La12Co6Al (space group #204) by r²SCAN → volume scaling exponent of the magnetic moment 3.22, modulus of hydrostatic compression 36.6 GPa
Ir2FeNi (space group #119) by HSE06 → lowest optical-branch frequency at the BZ center (negative for an imaginary mode) 111.5 cm-1
dicalcium silicate (space group #14), at 600 kelvin by r²SCAN → wavenumber below which modes carry 50% of the heat in a polycrystal with 100 nm grains 78 cm-1, wavenumber below which modes carry 90% of the heat in a polycrystal with 100 nm grains 299 cm-1
PbGdAgS3 (space group #12) by r²SCAN → formation energy from the elements -1.2 eV/atom
C6H6O3 (space group #2) by r2SCAN+rVV10 → mean atomic volume 9 A^3/atom; vs observed: volume = 9.52 Å³/atom (296 K, diffraction)
NbAu5 (space group #65), -1% equibiaxial strain in (001) by r2SCAN+SOC → mean atomic volume 17 A^3/atom
Rh5IrGa6 (space group #71) by r²SCAN → computed band gap in the presence of spin-orbit coupling 0.00 eV
ordered CuInSe0.5S1.5 (space group #5) by r2SCAN with spin–orbit coupling (remark: The undoped crystal's own electrons and holes change the coefficient by 10 μV/K or more up to 10¹⁹ per cm³ at 600 K and up to 10²⁰ at 900 K, and the second set's often at heavier doping and lower temperature too. Those values, of which some even have their sign reversed, hang on the gap, and on giving electrons and holes the same relaxation time. r2SCAN usually makes a gap too narrow. HSE06 gives these bands a gap of 1.09 eV) → σ/τ (no doping, third principal direction, T = 300 K) 0.0058 ×10¹⁸ per Ω m s, σ/τ (no doping, third principal direction, T = 600 K) 0.27 ×10¹⁸ per Ω m s, σ/τ (no doping, third principal direction, T = 900 K) 1.1 ×10¹⁸ per Ω m s
Sn3O4 (space group P21/c), -0.75% uniaxial strain along [001] by r2SCAN+rVV10 → mean atomic volume 16 A^3/atom
SbAsS3 (space group #62) by r2SCAN with spin–orbit coupling → carrier concentration n = p in the undoped material at 900 K 2.5e+16 cm^-3
NdCo4B (space group #191) by r²SCAN → average net Bader charge per Nd atom 1.45 e, average net Bader charge per Co atom -0.23 e, average net Bader charge per B atom -0.53 e
C12H8CuN8NiO4 (space group #15) by r2SCAN+rVV10 → C–H nearest-neighbor distance 1.08 Å, NN N–N separation 1.15 Å, C–O nearest-neighbor distance 1.26 Å, C–N nearest-neighbor distance 1.34 Å, NN C–C separation 1.38 Å, Cu–O nearest-neighbor distance 1.95 Å
Cs2Cu3FeF12 (space group #12) by HSE06 → computed band gap in one spin channel 4.06 eV
NaAg5Br8 (space group #82) by r2SCAN+rVV10 → Vzz at the Na nucleus 1.06 ×10²¹ V/m², electric field gradient asymmetry η at the sodium nucleus 0.00, magnitude of the Na quadrupole coupling constant 2.68 MHz, maximum sodium nuclear quadrupole resonance (NQR) frequency 1.34 MHz
Zn2CrF6 (space group #14) by r2SCAN+U → K/μ 2.50, vl 4.57 km/s, transverse wave speed cT 2.33 km/s, average elastic wave velocity vm 2.62 km/s, TD 335 K, κ_min 0.95 W m⁻¹ K⁻¹
Sr2Ag3Al5 (space group #72) by r²SCAN → number of 4d electrons per silver atom in filled states 9.8, Ag 4d-band center vs. EF (occupied states) -5.47 eV, number of 3p electrons per aluminum atom in filled states 2.5, Al 3p-band center vs. EF (occupied states) -2.54 eV
TlCo3O6 (space group #12) by r2SCAN+U → rigidity modulus 68.9 GPa, Young modulus 177 GPa, Poisson's ratio 0.29, volumetric mass density 7.16 g/cc, modulus of hydrostatic compression 136 GPa, A^U 2.0
RbScGeSe3 (space group #11) by HSE06 → computed direct gap Eg^dir 1.59 eV, computed band gap in the presence of spin-orbit coupling 1.53 eV
ordered Hf0.25Zr0.25Ti0.5N (space group #99) by r2SCAN+SOC → electronic density of states near the Fermi level (within about 0.4 eV) 0.385 states/eV per atom
selenate jarosite KFe3(SeO4)2(OH)6 by HSE06 → largest absolute integrated magnetization in any Fe atomic sphere 4.08 μB
Cu2NiF6 (space group #15) by r2SCAN+U shifted to the HSE06 gap → index of refraction at 589 nm for light polarized 10° from the c-axis 1.52, n (λ = 589 nm, E at 30° to a) 1.63, refractive index along the b axis at 589 nm 1.66
PdAsTe4 (space group #10) by r2SCAN+rVV10 → imaginary part of the interband dielectric function at 0.5 eV 50, imaginary part of the interband dielectric function at 0.75 eV 45, imaginary part of the interband dielectric function at 1 eV 32, imaginary part of the interband dielectric function at 1.25 eV 30, imaginary part of the interband dielectric function at 1.5 eV 30, imaginary part of the interband dielectric function at 2 eV 24
Zn3SiAs4 (space group #31) by r²SCAN → As 4p-band center vs. EF (occupied states) -2.38 eV
Cs2PdH4 (space group #136), +3.6% strain applied along the [001] axis by HSE06+BSE → optical gap (lowest bright exciton) 3.023 eV